Calculated properties

SnPbSi in P3m1, no. 156 | DFT (r2SCAN) | softest optical mode frequency at q = 0 (negative if unstable): 25.44 cm-1
orthorhombic SnS(100)/rhombohedral Tl2O(0001) interface | r2SCAN+rVV10 | work of interfacial separation: 0.37 J/m² | minimum interfacial distance: 3.55 Å | interface dipole potential: 0.05 eV
Pm-3m LuPd(100) on Fm-3m TaN(100) | r2SCAN+rVV10 | work of interfacial separation: 2.76 J/m² | minimum interfacial distance: 2.25 Å | work function difference (film minus the substrate): 0.396 eV
CaNiAuSi2 in I-4m2, no. 119 | DFT (r2SCAN) | incompressibility: 112 GPa
perovskite-type CeRh3B | SevenNet-l3i5 (machine-learned potential) | V/N: 15 Å3/atom [experiment: volume 14.56 Å³/atom (diffraction)]
C14H16CdN2O6 in P21/c, no. 14 | r2SCAN+rVV10 | elastic stiffness C11: 40.3 GPa | elastic stiffness C12: 14.6 GPa | elastic stiffness C13: 22.6 GPa | elastic stiffness C22: 20.0 GPa | elastic stiffness C23: 15.6 GPa | elastic stiffness C33: 30.4 GPa
Cr2ZrO8 in P-3m1, no. 164 | r2SCAN+rVV10 | exfoliation energy: 24.1 meV/Å^2 | exfoliation energy excluding the vdW contribution: 8.08 meV/Å^2
CrGa4 in Pnnm, no. 58 | PBEsol+DMFT at 600 K with a fixed double counting | share of the density of states projected onto magnetic ions at the poorer gap edge in dynamical mean-field theory (0 if there is no gap or a wide band sets it): 0.00 %
RbBi2 in Fd-3m, no. 227 | WC | enthalpy of formation: -0.3 eV atom⁻¹
UNiIr2 in P4/mmm, no. 123, wavelength: 633, thickness: 10 | r2SCAN, for the best-conducting or the mean polarisation (remark: above a zero of ε1 at 0.66 eV that is too damped to count) | lowest plasmon energy (best-conducting or mean polarization): 15.33 eV
europium(II) tetraborate in Pmn21, no. 31, evaluated at temperature T = 600 K | DFT (r2SCAN) | lattice contribution to the thermal conductivity: 6.7 W/m-K | isotope-pure lattice thermal conductivity (LTC): 6.8 W/m-K | lattice thermal conductivity κ_L for 100 nm grains: 5.1 W/m-K | lattice thermal diffusivity: 1.7 mm²/s | C_V per unit volume: 3.96 MJ/(m³ K) | anharmonic phonon linewidth as a percentage of phonon frequency (weighted by heat capacity): 1.8
anosovite-type tritantalum pentanitride, [100] axis strained uniaxially by -1.5% | DFT (PBEsol) | theoretical bandgap: 1.2 eV
C5N4 in R3c, no. 161 | r2SCAN+D3(BJ) | softest optical mode frequency at q = 0 (negative if unstable): 50.76 cm-1
germanium in Fd-3m, no. 227, migration of the Li interstitial, diamond-cubic, q = +1 | DFT (r2SCAN) | E_m (3D): 0.47 eV
K3LaU2Te6 in C2/m, no. 12 | r2SCAN+rVV10 | theoretical smallest direct gap: 0.57 eV | theoretical E_gap with SO coupling: 0.40 eV
Sc3WMn8 in P1 | DFT (r2SCAN) | principal component of the electric field gradient at the tungsten site: -4.38 ×10²¹ V/m² | electric field gradient asymmetry η at the tungsten nucleus: 0.84